GFN1-xTB (tight binding) gives SiGe₇ (P4̄m2, No. 115) (remark: without LO-TO splitting) a maximum zone-center phonon frequency (no LO-TO splitting) of 313 cm^-1. DFT (PBEsol) predicts that Pd₁₂Te (R3̄, No. 148) has a mean atomic volume of 15 Å3/atom. HSE06 + spin-orbit coupling gives electron carriers in SnO (Pmn2₁, No. 31) a maximum S²σ/τ at room temperature for abs(S) ≥ 100 μV/K of 3.6 ×10¹⁰ W/(m K² s) and a maximum S²σ/τ at 600 K for abs(S) ≥ 100 μV/K of 26 ×10¹⁰ W/(m K² s). r²SCAN shifted to the HSE06 gap predicts that CaCu3O4 (Cmmm) has a refractive index along the a axis at 589 nm of 2.83, a refractive index n along [010] at λ = 589 nm of 2.69 and a real part of the refractive index for E ∥ c at 589 nm of 1.86. r2SCAN meta-GGA predicts that Ag₄SeS (Imma, No. 74) has an Ag–S nearest-neighbor distance of 2.67 Å and an Ag–Se nearest-neighbor distance of 2.77 Å. MACE-MPA-0 (machine-learned potential) predicts that InZr₂N (R3m, No. 160) has a mean atomic volume of 18 Å3/atom. r²SCAN + spin-orbit coupling gives RuTl₂Br₂Cl₄ (C2/m, No. 12) a m_orb(Br) for M ∥ [−0.15 0 1] of 0.000 Bohr magnetons. r2SCAN meta-GGA gives Y3Mg2Ir2PtZn (Amm2) an imaginary part of the dielectric constant due to interband transitions at 0.5 eV of 60, an imaginary part of the dielectric constant due to interband transitions at 0.75 eV of 46, an imaginary part of the dielectric constant due to interband transitions at 1 eV of 39, an imaginary part of the dielectric constant due to interband transitions at 1.25 eV of 38, an imaginary part of the dielectric constant due to interband transitions at 1.5 eV of 31 and an imaginary part of the dielectric constant due to interband transitions at 2 eV of 19. r2SCAN meta-GGA gives Cu₂AgSbSe₄ (I4̄2m, No. 121) a Cu–Se nearest-neighbor distance of 2.41 Å, a Sb–Se nearest-neighbor distance of 2.58 Å and an Ag–Se nearest-neighbor distance of 2.64 Å. r2SCAN meta-GGA gives Pd₈MgTe₂ (C2/m, No. 12) a reflectance at 450 nm of 56 %, a reflectance at 550 nm of 60 %, a reflectance at 633 nm of 58 % and a reflectance at 650 nm of 59 %. r2SCAN meta-GGA predicts that BaCaSe₂O₈ (R3̄, No. 148) (T = 300 K) has a κL along a of 1.6 W m-1 K-1, a lattice contribution to the b-axis thermal conductivity of 1.6 W m-1 K-1 and a κL,c of 1.5 W m-1 K-1. r²SCAN+rVV10 gives CaLaAgSe3 (Cmcm) a m*h,∥c of 0.66 m0, an a-axis hole effective mass of 1.4 m0 and an effective hole mass parallel to b of 2.1 m0. r2SCAN meta-GGA predicts that YScPt4In2 (P-6m2) has a formation energy of -1.0 eV/atom. r²SCAN+U+rVV10 predicts that scacchite (MnCl₂) (R3̄m, No. 166) (T = 300 K) has a third-order anharmonic force in classically sampled thermal configurations as a percent of the harmonic force of 22, a Γ_4ph as a percentage of Γ_total for heat-carrying phonons of 10 and a tunnelling contribution as a percentage of thermal conductivity of 3. r2SCAN meta-GGA gives ZnGa8Al2 (C2/m) a Fermi-level density of states of 0.34 per eV per atom. r²SCAN+rVV10 gives an yttrium disilicide (103) [I4₁/amd]/Bi₂Te₂Se (0001) [R3̄m] junction a shortest nearest-neighbor distance across the interface of 3.14 Å and an interfacial dipole shift of -0.106 eV. HSE03 gives Sn4ZrS9Te (P3m1) a DOS within ~0.4 eV of EF of 0.128 states/eV per atom. r²SCAN+rVV10 with HSE06 band edges gives P-3m1 CaCd2Sb2(0001) on P63/mmc GaS(0001) a valence band offset of CaCd₂Sb₂ with respect to GaS of 2.20 eV and a conduction band offset of CaCd₂Sb₂ with respect to GaS of 0.504 eV. r2SCAN meta-GGA gives Ga₄RhSc (Cmcm, No. 63) a bare intraband plasma frequency ħω_p of 4.66 eV, a minimum unscreened ħω_p over polarizations of 3.31 eV, a lowest plasmon excitation energy of 14.69 eV, a plasmonic quality factor −ε1/ε2 at 633 nm of 0.08, a solar absorptivity of the opaque material of 38 % and a T_vis of a 10 nm film of 18 %. r2SCAN meta-GGA gives Ti₂ZnLa₂O₈ (P4̄m2, No. 115) (remark: signs depend on the cell's orientation) a clamped-ion electro-optic coefficient r13 of -0.12 pm/V and a clamped-ion electro-optic coefficient r51 of -0.12 pm/V. HSEsol predicts that the (110) surface of Y2PdGe (P21/m) (10.0 Å film) (remark: doubtful: it includes the strain energy of another functional's geometry) has a surface energy of 1.7 J/m^2. MACE-MPA-0 (machine-learned potential) gives W (Pm3̄n, No. 223) ([110] axis strained uniaxially by -0.5%) a total energy per atom referenced to zero strain of 0.221 meV atom⁻¹ and a uniaxial stress (+ tensile, − compressive) of -0.878 GPa. HSE06 hybrid DFT predicts that Ge₅SnS₅Te (P3m1, No. 156) (remark: doubtful: it relaxed to a cell whose proportions differ from the given one's by over 8%) has a theoretical electronic band gap of 0.0 eV. r²SCAN+U predicts that Mn₃VSb₂P₆O₂₄ (R3, No. 146) has a ΔE_hull of 91 meV atom⁻¹, a ρ_calc of 3.65 g/cm3 and a formation enthalpy with spin-orbit coupling of -2.235 eV/atom. r2SCAN meta-GGA predicts that a Sc₅Sn₃ contact on 6H-SiC (0001̄) has an interfacial energy of 1.37 J/m^2. r²SCAN+rVV10 predicts that Ba4AgAuI2 (P2/m) has a solar absorptivity of the opaque material of 59 %, a T_vis of a 10 nm film of 72 %, a bandwidth of hyperbolic dispersion of 0.25 eV and an average interband ε₂ between 800 and 2500 nm of 16. DFT (PBEsol) predicts that Pt_Ni in NiMnP (P6̄2m, No. 189) (11.1% Pt-doped) has a DOS within ~0.4 eV of EF of 0.627 states/eV per atom, a near-EF spin polarization of -47.82 %, a net spin magnetic moment per cell of 20.33 Bohr magnetons and a maximum site-projected spin moment of 2.354 Bohr magnetons. r2SCAN meta-GGA gives the (211) fluorite ZrO₂ surface (O (out of ZrO₂) termination above ZrO (out of ZrO₂) and ZrO₂, from the bulk band edges) a surface electron affinity χ of 4.0 eV. In the lab, ZrO2 (phase not stated) shows a surface electron affinity of 2.5 eV. HSE06 hybrid DFT predicts that monoclinic Gd₂O₃ has a theoretical minimum direct band gap of 5.29 eV. Measurements on it find an optical gap of 5.1 eV (roughly, at an unstated temperature, by electron energy-loss spectroscopy, on a thinned polycrystal). r²SCAN+U predicts that UNaF₅ (P2₁/c, No. 14) has a spontaneous magnetization of 0.17 T. r²SCAN+rVV10 gives AlAc₂RbS₅ (I4/mcm, No. 140) an EFG tensor eigenvalue Vzz for Rb of -3.57 ×10²¹ V/m², a quadrupole asymmetry parameter for rubidium of 0.00, a Rb quadrupolar coupling magnitude of 11.5 MHz, a highest nuclear quadrupole resonance frequency of rubidium of 5.77 MHz, an EFG tensor eigenvalue Vzz for Al of -1.35 ×10²¹ V/m² and a quadrupole asymmetry parameter for aluminum of 0.00. r²SCAN+rVV10 gives YTeSe (Immm, No. 71) a spectral position of the reflectivity minimum of 470 nm and a R_min at the reflectivity dip of 22 %.